[r2SCAN+rVV10] orthorhombic ZnNiBr4 in Cmcm: computed bandgap = 1.4 eV
[DFT-HSE06] monoclinic CaTi3(BO3)4 in C2: electronic part of the relative permittivity (εel) = 3.77, refractive index = 1.94, double refraction = 0.057, sub-bandgap reflectance = 0.102, electronic part of the polarisability (αel) = 23.5 Å³ per formula unit
[PET-OMat-S (machine-learned potential)] cubic AgPdSn in F-43m, fixed AgAuSn cell: isotropic shear modulus μ (Hill approximation) = 6.94 GPa, E_VRH = 20.00 GPa, second-order elastic constant C11 = 65.16 GPa, second-order elastic constant C12 = 52.45 GPa, second-order elastic constant C44 = 7.36 GPa, Poisson's ratio (Hill) = 0.441
[HISS] tetragonal In2Ga2BAs5 in I-4m2, +3% strain applied along the [110] axis: computed Eg (direct) = 0.817 eV, E_strained − E_unstrained = 5.681 meV per atom, uniaxial stress (tension positive) = 2.762 GPa
[DFT-r2SCAN] AgAuS4 in P2/c, at 300 K: lattice thermal conductivity (kL) = 2.1 W/(m K), κL (isotopically pure) = 2.1 W/(m K), lattice thermal conductivity at a crystallite size of 100 nm = 1.3 W/(m K), thermal diffusivity due to phonons = 1.2 mm²/s, ρc_v = 1.79 MJ/(m³ K), heat-capacity-weighted anharmonic linewidth-to-frequency ratio in percent = 2.9
[DFT-HSE06] monoclinic InGaZnO4 in P2/m, F_O-W_In associate, chemically ordered alloy (remark: F_O–W_In(+4) may not be converged; shallow levels aren't counted): highest stable charge state q_max = 4 e
[DFT-PBEsol] MnCo2Ge in Fm-3m, Mo substituting for Mn, 1 in 8: density of states within about 0.4 eV of the Fermi energy = 0.497 states/eV per atom, electron spin polarization in an energy window around EF = 33.65 %, net spin magnetization integrated over the cell = 39 Bohr magnetons, highest spin magnetic moment among all atomic sites = 3.077 Bohr magnetons
[r2SCAN+rVV10] hexagonal PbTe in P63/mmc: average volume per atom = 35 A^3/atom [measured: PbTe (Fm-3m): volume 33.60 Å³/atom (diffraction)]